Simulation summary

HSE06 gives tetragonal Cd2 O1 S1 (space group I-42d) a computed minimum direct energy gap of 1.32 eV and a bandgap calculated with spin–orbit coupling (SOC) of 1.32 eV.
HSE06 predicts that CsAgInBr6 (space group C2) has a computed minimum direct energy gap of 1.28 eV.
HSE06 gives monoclinic lithium barium gadolinium sulfide LiBaGdS3 (space group C2/m) a computed minimum direct energy gap of 2.77 eV.
r2SCAN+U predicts that Ca2U2O7 (space group P-1) has a computed minimum direct energy gap of 1.48 eV and a bandgap calculated with spin–orbit coupling (SOC) of 1.29 eV.
r2SCAN+rVV10 gives rhombohedral rubidium potassium aluminum chloride RbKAl2Cl8 (space group R-3) a computed minimum direct energy gap of 6.17 eV.
HSE06 gives orthorhombic cesium praseodymium zinc telluride CsPrZnTe3 (space group Cmcm) (remark: 4f levels left out) a computed minimum direct energy gap of 2.06 eV, a bandgap calculated with spin–orbit coupling (SOC) of 1.79 eV and a computed minimum direct band gap with spin-orbit coupling of 1.84 eV. Measurements on it find a band gap of 2.12 eV (orthorhombic, approximate).
HSE06 gives cubic As1 Cu1 Fr2 I6 (space group Fm-3m) a computed minimum direct energy gap of 1.47 eV, a bandgap calculated with spin–orbit coupling (SOC) of 0.45 eV and a computed minimum direct band gap with spin-orbit coupling of 1.17 eV.
HSE06 gives monoclinic sodium cerium uranium selenide Na3Ce2USe6 (space group C2/m) a computed minimum direct energy gap of 1.13 eV.
HSE06 predicts that tetragonal F2 Mn1 Sr2 Te2 (space group P-4m2) has a computed minimum direct energy gap of 2.93 eV and a bandgap calculated with spin–orbit coupling (SOC) of 2.57 eV.
HSE06 gives Cs2HF (space group R-3m) a computed minimum direct energy gap of 4.58 eV and a bandgap calculated with spin–orbit coupling (SOC) of 4.37 eV.
r2SCAN+U gives monoclinic Ge1 Li4 Mn1 O6 (space group C2) a computed minimum direct energy gap of 3.27 eV.
G₀W₀@HSE06 gives rock salt RbI (r2SCAN+rVV10 optimized structure) a computed minimum direct energy gap of 6.63 eV. In the lab, RbI (Fm-3m) shows a band gap of 6.1 eV (rocksalt).